beta-MnB: calculated and measured properties

Band gap: calculated: DFT (PBEsol) 0.00 eV; r2SCAN+rVV10 0.00 eV; vdW-DF-C09 0.00 eV; HSE06 hybrid DFT 0.00 eV; optB88-vdW 0.00 eV; DFT (PBE) 0.00 eV; MS2 0.00 eV; DFT-LDA 0.00 eV; AM05 0.00 eV; r2SCAN meta-GGA 0.00 eV; SCAN 0.00 eV; revPBE 0.00 eV; vdW-DF-cx 0.00 eV; optPBE-vdW 0.00 eV | measured: 0 eV (a metal, no gap)
Volume: calculated: SevenNet-0 (machine-learned potential) 8.334 Å³/atom; LAK 8.77 Å³/atom; PET-OMat-S (machine-learned potential) 8.38 Å³/atom; optB86b-vdW 8.26 Å³/atom; revPBE 8.47 Å³/atom; DFT (PBEsol) 8.08 Å³/atom; DFT-LDA 7.8 Å³/atom; HSE06 hybrid DFT 9.33 Å³/atom; r2SCAN meta-GGA 8.32 Å³/atom; MS2 8.24 Å³/atom; PET-OMATPES (a learned potential that was trained on r2SCAN), at its own relaxed structure and not DFT's 8.34 Å³/atom; r2SCAN0 9.62 Å³/atom; revTPSS 8.15 Å³/atom; DFT (PBE) 8.336 Å³/atom | measured: 8.59 Å³/atom (300 K, diffraction); 8.58 Å³/atom (diffraction)
Resistivity at 300 K: calculated: phonons alone in PBEsol, with the spins held in order, at 300 K 24.83 μΩ cm; DFT (PBEsol) 25 μΩ cm | measured: 57 μΩ cm (293 K)
Heat capacity at 300 K: calculated: r2SCAN, quasi-harmonic to first order, at constant pressure, with the electrons' part, if any 35.6 J/(K mol MnB); r2SCAN meta-GGA 35.6 J/(K mol MnB) | measured: 35.8 J/(mol K) (heat capacity, orthorhombic, 298.15 K)
Density: calculated: r2SCAN meta-GGA 6.56 g/cm³; DFT (PBE) 6.549 g/cm³; r2SCAN+rVV10 6.6 g/cm³; DFT (PBEsol) 6.749 g/cm³ | measured: 6.45 g/cm³ (FeB type, directly measured, not X-ray, direct density measurement); 6.2 g/cm³ (288 K); 6.37 g/cm³ (FeB type, X-ray density, X-ray diffraction); 6.32 g/cm³ (X-ray)
Debye temperature: calculated: r2SCAN meta-GGA 884 K | measured: 356 K (calorimetric, low-temperature specific heat)
Lattice thermal conductivity at 300 K: calculated: r2SCAN meta-GGA 77 W/(m K) | measured: 7.7 W/(m K) (thermal conductivity); 7.74 W/(m K) (thermal conductivity)
Formation energy: calculated: PBE+D3 -0.552 eV/atom; HSE06 hybrid DFT -0.106 eV/atom; r2SCAN meta-GGA -0.468 eV/atom; DFT-LDA -0.575 eV/atom; SevenNet-l3i5 (machine-learned potential) -0.3 eV/atom; revPBE+D3 -0.582 eV/atom; BEEF-vdW, with its ensemble's spread -0.51 eV/atom; DFT (PBE) -0.486 eV/atom; PET-OMat-S (machine-learned potential) -0.528 eV/atom; PBE0 -0.109 eV/atom; RPBE -0.495 eV/atom; SCAN -0.428 eV/atom; LAK -0.29 eV/atom; DFT (PBEsol) -0.525 eV/atom | measured: -75.3 kJ/mol, or -0.39 eV/atom (formation enthalpy, 298 K); -75.31 kJ/mol, or -0.3903 eV/atom (formation enthalpy, 298 K)
Net moment: calculated: HSEsol 1.49 μB/atom; OFR2 0.937 μB/atom; HSE06 hybrid DFT 1.561 μB/atom; MS2 0.949 μB/atom; PBE0 1.53 μB/atom; revPBE 0.922 μB/atom; r2SCAN0 1.675 μB/atom; DFT (PBE) 0.92 μB/atom; DFT-LDA 0.847 μB/atom; B3LYP 1.18 μB/atom; r2SCAN meta-GGA 1.04 μB/atom; DFT (PBEsol) 0.872 μB/atom; PBE+D3 0.895 μB/atom; BEEF-vdW 0.97 μB/atom | measured: 0.97 μB (saturation moment per atom, 0 K); 0.92 μB (saturation moment per atom, 10 K, vibrating sample magnetometry)